At the PBEsol level, PdNi₃Au₃In₃ (space group P3m1, #156) ((0001) plane strained biaxially by -2.4%) shows a V/N of 16 Å³ per atom. At the r2SCAN level, EuNiIn₂ (space group Cmcm, #63) shows a V/N of 22 Å³ per atom. Experimentally, EuNiIn2 (Cmcm) has a volume of 22.41 Å³/atom (diffraction). At the r2SCAN level, PtCd₂Ga (space group P6₃/mmc, #194) shows a V/N of 19 Å³ per atom. According to r2SCAN, Mg₃Hg₄Se₂Te₅ (space group R3m, #160) (uniaxial [0001] strain of -0.8%) has a V/N of 32 Å³ per atom. At the LDA level, PbSi₃CGe₃ (space group Pmm2, #25) shows a V/N of 20 Å³ per atom. At the r2SCAN level, Ti3Mo2In (space group P4/mmm) shows a V/N of 17 Å³ per atom. At the r2SCAN+rVV10 level, RbLiHfTeO₆ (space group R3, #146) shows a V/N of 13 Å³ per atom. At the r2SCAN+rVV10 level, C₄H₃BrClN₃ (space group P2₁/c, #14) shows a V/N of 13 Å³ per atom. In the lab, it shows a volume of 13.74 Å³/atom (293 K, diffraction). At the r2SCAN level, SrSc₄Cu₅ (space group P4/mmm, #123) shows a V/N of 18 Å³ per atom. At the LDA level, V2Pd (space group P4/nmm) (at 4 GPa) shows a V/N of 13 Å³ per atom. According to PBEsol, Al2SeS (space group Cmmm) (3 + 3 superlattice) has a V/N of 18 Å³ per atom. At the PBEsol level, NaLaNiCuAs₂ (space group P6̄m2, #187) ((0001) plane strained biaxially by -0.8%) shows a V/N of 20 Å³ per atom. According to r2SCAN+U, Pm₅Co₂O₁₂ (space group C2/m, #12) has a V/N of 14 Å³ per atom. According to r2SCAN, Cs3Au3P2 (space group R-3m) has a V/N of 33 Å³ per atom. According to r2SCANh, Mg₈Cd₈O₁₅S (space group P1, #1) has a V/N of 12 Å³ per atom. At the OFR2 level, Ca3CuAl3Si2 (space group P-62m) shows a V/N of 20 Å³ per atom. According to PBEsol, Zr₂VSb (space group P4/mmm, #123) has a V/N of 19 Å³ per atom. At the PBEsol level, Hg₃BeS₄ (space group R3m, #160) shows a V/N of 22 Å³ per atom. At the r2SCAN level, YScRhPt (space group P4mm, #99) shows a V/N of 19 Å³ per atom. According to optPBE-vdW, PdPtIn₂ (space group Immm, #71) has a V/N of 18 Å³ per atom. At the PBE+D3 level, L12 Pd₃Sn shows a V/N of 16 Å³ per atom. Experiment gives it a volume of 15.71 Å³/atom (diffraction). At the PBEsol level, Na₈Mo₂N₄SO₃ (space group P1, #1) (P = 2.5 GPa) shows a V/N of 15 Å³ per atom. At the PBEsol level, PtCuAl (space group Imma, #74) shows a V/N of 13 Å³ per atom. According to r2SCAN, AuRhF₆ (space group R3̄, #148) has a V/N of 13 Å³ per atom.